Simulation summary

r2SCAN+U run on VY₃O₆ (R-3) finished: bulk modulus = 159 GPa
r²SCAN run on InCa₂N (Cmcm) finished: mean on site force constant (Ca) = 109 N/m, mean on site force constant (In) = 51 N/m, mean on site force constant (N) = 116 N/m
r2SCAN+rVV10 run on C₁₈H₁₂F₄MnN₂O₆ (P-1) finished: gap slope with pressure = -115 meV/GPa, calculated gap slope with log volume = 2.12 eV, calculated least direct gap slope with log volume = 1.93 eV, log moment slope with log volume = -0.01, hydrostatic bulk modulus = 18.5 GPa
r2SCAN with HSE06 band edges run on AgAsTeO6 (P-31c), Mo on As's site, in equilibrium with the phases into which the crystal would decompose finished: formation energy with Fermi level at valence band top (charge 0) = 1.36 eV, formation energy with Fermi level at valence band top (charge -1) = 3.96 eV
r²SCAN run on GdAgSe2 (I41md) finished: largest spin moment on one atom = 6.754 μB
r²SCAN run on Cs2TiSnO4 (Pmmn) finished: energy above hull = 59 meV/atom, cohesive energy = 4.85 eV/atom, density = 4.81 g/cm³, formation energy with spin-orbit coupling = -2.260 eV/atom
r²SCAN run on GaAlNP (P1), +1.5% axial strain in the [100] direction finished: energy relative to the unstrained cell = 1.687 meV/atom, uniaxial stress, positive in tension = 2.481 GPa
PET-OMAD-S (machine-learned potential) run on TaNbPt2S6Se2 (Cm) (remark: doubtful: it includes the strain energy of another functional's geometry) finished: energy of formation = -0.66 eV/atom
LDA run on MnP-type NiSi (Pnma) finished: calculated band gap = 0.00 eV; vs experiment: band gap 0 eV (a metal, no gap)
r2SCAN+rVV10 run on IrMgSr₂ (R3m) finished: permittivity at 633 nm (ε1) = -4.4, permittivity at 633 nm (ε2) = 13
r²SCAN run on monoclinic lithium metastannate (C2/c), (13-3) slab finished: surface energy = 0.95 J/m2
r²SCAN run on SrTiGeO5 (P21/c) finished: static permittivity = 25.5